Formula, Space group, System, Functional, Remark, Volume per atom [A^3/atom], experimental value
Ni2AuSn4, R-3m, -, DFT (PBEsol), -, 19.4, -
CaScHf2N4, Imma, -, r2SCAN meta-GGA, -, 12.2, -
LaAgCdSb2, P3m1, -, DFT (PBEsol), -, 27.5, -
Ga8Si, Pmma, -, r2SCAN meta-GGA, -, 18.3, -
Rb2PtF6, P-3m1, -, SCAN, -, 15.9, -
RbCrV2O7, P2_1/c, -, r2SCAN+U, -, 15.4, -
Ag3ReCl8, C222, -, r2SCAN+rVV10, -, 24.6, -
Zr3AlN, Cmcm, -, r2SCAN meta-GGA, -, 17.5, -
Ti2MnIr2CoAl2, P-4m2, -, r2SCAN meta-GGA, doubtful, 13.4, -
ScAl(BO3)2, R-3, no spin, r2SCAN+U, -, 8.9, -
Y2Ir3Ge5, Ibam, -, r2SCAN meta-GGA, -, 17.9, -
ScCuGa2, Cmcm, -, DFT (PBEsol), -, 15.6, -
Sr3La3ScTe8, R-3m, -, r2SCAN+rVV10, -, 36.4, -
Mg3ZnO4, R-3m, -1.5% uniaxial strain along [0001], rigid-ion Morse (force field), -, 9.3, -
Cs7TlMg4CoMn3(CN)24, R3m, -, r2SCAN meta-GGA, -, 17.8, -
tetragonal Sr2FeMoO6, I4/m, -, r2SCAN meta-GGA, -, 12.2, Sr2FeMoO6 (I4/mmm): volume = 12.28 Å³/atom (diffraction)
LaPt2Ga, Pnma, -, r2SCAN meta-GGA, -, 20.8, -
NiAu2Zn3, P4/mmm, -, WC, -, 14.1, -
Hf8C4ON3, R-3m, -, r2SCAN meta-GGA, -, 12.1, -
TaWHf2C4, C2/m, -, HSE06 hybrid DFT, -, 11.4, -
TlSbO3, P-31c, -, r2SCAN+rVV10, -, 17.2, TlSbO3 (P6322): volume = 17.40 Å³/atom (diffraction)
SmIO5, C2/c, -, r2SCAN meta-GGA, -, 14.3, -
AgMnTe4, C2/m, -, r2SCAN+rVV10, -, 27.3, -
Ti4W, I4/m, -, HSE06 hybrid DFT, -, 17.0, -